HSE06 predicts that MgAlSiN3 [Cc, no. 9] has a calculated minimum vertical gap between the valence and conduction bands of 5.20 eV.
r²SCAN+rVV10 predicts that barium neptunium selenide (Ba2Np3Se8) [C2/m, no. 12] has a calculated minimum vertical gap between the valence and conduction bands of 0.99 eV and a calculated E_g (with SOC) of 0.92 eV.
HSE06 gives Ba2SeF2 [I4/mmm, no. 139] a calculated minimum vertical gap between the valence and conduction bands of 3.84 eV, a calculated E_g (with SOC) of 3.70 eV and a calculated direct band gap with SOC of 3.70 eV.
r²SCAN+rVV10 predicts that mercury zinc selenide (HgZnSe2) [Pna2_1, no. 33] has a calculated minimum vertical gap between the valence and conduction bands of 0.52 eV and a calculated E_g (with SOC) of 0.42 eV.
rVV10 predicts that RbSc(SeO3)2 [P6_3mc, no. 186] has a calculated minimum vertical gap between the valence and conduction bands of 3.96 eV. Measurements on it find an optical gap of 4.9 eV (298 K, UV-vis diffuse reflectance).
r²SCAN predicts that KSrAsO4 [P2_12_12_1, no. 19] has a calculated minimum vertical gap between the valence and conduction bands of 4.87 eV.
HSE06 predicts that samarium tantalum molybdenum oxide (Sm5TaMoO12) [C2, no. 5] (remark: 4f levels left out) has a calculated minimum vertical gap between the valence and conduction bands of 2.48 eV.
HSE06 predicts that LaV(PO4)2 [C2, no. 5] has a calculated minimum vertical gap between the valence and conduction bands of 3.45 eV.
HSE06 gives TmCu3S3 [R-3] (remark: 4f levels left out) a calculated minimum vertical gap between the valence and conduction bands of 2.53 eV and a calculated E_g (with SOC) of 2.51 eV.
HSE06 predicts that Cu2CdSiTe3S [Cm, no. 8] has a calculated minimum vertical gap between the valence and conduction bands of 1.34 eV and a calculated E_g (with SOC) of 1.20 eV.
HSE06 gives Li2SrAsH [Cmcm, no. 63] a calculated minimum vertical gap between the valence and conduction bands of 2.16 eV and a calculated E_g (with SOC) of 1.77 eV.
r²SCAN+rVV10 gives boussingaultite ((NH4)2Mg(SO4)2·6H2O) a calculated minimum vertical gap between the valence and conduction bands of 5.94 eV.
r²SCAN+rVV10 predicts that cesium barium vanadium sulfide (CsBaVS4) [P2_1/m, no. 11] has a calculated minimum vertical gap between the valence and conduction bands of 1.88 eV.
HSE06 predicts that Ruddlesden–Popper Ho2Ti2O5S2 (remark: 4f levels left out) has a calculated minimum vertical gap between the valence and conduction bands of 1.84 eV.
G0W0 from r²SCAN predicts that Ba2SmInTe5 [Cmc21] (on the r2SCAN+rVV10 structure) (remark: 4f levels left out) has a calculated minimum vertical gap between the valence and conduction bands of 1.73 eV.
r²SCAN+rVV10 gives barium tin bismuth oxide (Ba7SnBi2O2) [I4/mmm, no. 139] a calculated minimum vertical gap between the valence and conduction bands of 0.09 eV and a calculated E_g (with SOC) of 0.00 eV.